Calculated properties

GGA-PBEsol run on HfPd6Cd (P4/mmm, no. 123) finished: cell volume per atom = 16 Å³/atom
r2SCAN+rVV10 run on C8H6FNO (P21, no. 4) finished: cell volume per atom = 10 Å³/atom [observed: volume = 10.16 Å³/atom (180 K, diffraction)]
r²SCAN run on Li2Th(AsO4)2 (P21/c, no. 14) finished: cell volume per atom = 13 Å³/atom [observed: volume = 13.12 Å³/atom (293 K, diffraction)]
r²SCAN run on Rb2ZrF6 (Cmcm) finished: cell volume per atom = 16 Å³/atom [observed: Rb2ZrF6 (P-3m1): volume = 17.60 Å³/atom (diffraction)]
r²SCAN run on CePtGa (Pnma) finished: cell volume per atom = 21 Å³/atom
r²SCAN run on NiAl2Cr3S8 (R3m, no. 160) finished: cell volume per atom = 17 Å³/atom
r2SCAN+U run on TiWO5 (P4/n) finished: cell volume per atom = 13 Å³/atom
r2SCAN0 run on NaInZrSe3 (P21/m, no. 11) finished: cell volume per atom = 26 Å³/atom
r2SCAN+rVV10 run on CaAg2PuCl8 (P2/m, no. 10) finished: cell volume per atom = 26 Å³/atom
r2SCAN+rVV10 run on La2CoSn (R3m, no. 160) finished: cell volume per atom = 25 Å³/atom
GGA-PBEsol run on AgHgGa2O4 (P-6m2) finished: cell volume per atom = 13 Å³/atom
r2SCAN+rVV10 run on HgGa2Se2 (P-6m2) finished: cell volume per atom = 26 Å³/atom
r²SCAN run on ScZrSi3Cl (Cmcm, no. 63) finished: cell volume per atom = 18 Å³/atom
r2SCAN+D3(BJ)-ATM run on C7H5Br2NO2 (P-1), at 1 GPa finished: cell volume per atom = 11 Å³/atom [observed: C7H5Br2NO2 (P-1) at ambient pressure: volume = 12.35 Å³/atom (293 K, diffraction)]
r²SCAN run on K3IrF7 (Cm, no. 8) finished: cell volume per atom = 17 Å³/atom
r²SCAN run on RhPtZnGa (Pmmm, no. 47) finished: cell volume per atom = 14 Å³/atom
GGA-PBEsol run on Cu2InAlSeS3 (P1, no. 1) finished: cell volume per atom = 20 Å³/atom
DFT-LDA run on Mg4CdTe5 (I-4m2, no. 119) finished: cell volume per atom = 32 Å³/atom
r²SCAN run on YRuIr2B (P4/mmm, no. 123) finished: cell volume per atom = 15 Å³/atom
r²SCAN run on Rb2Na2IrO4 (P21/c, no. 14) finished: cell volume per atom = 17 Å³/atom
r²SCAN run on Ni9GaSi2 (P4/mmm, no. 123) finished: cell volume per atom = 11 Å³/atom
r2SCANh run on RbCa8Ga9Ta2WSi6O42 (C2, no. 5) finished: cell volume per atom = 12 Å³/atom
HSE run on Cu3TaS3Te (R3m), -2% uniaxial strain along [1-100] finished: cell volume per atom = 23 Å³/atom
r²SCAN run on Zn(OH)F (Pnma, no. 62) finished: cell volume per atom = 9 Å³/atom [observed: volume = 9.38 Å³/atom (diffraction)]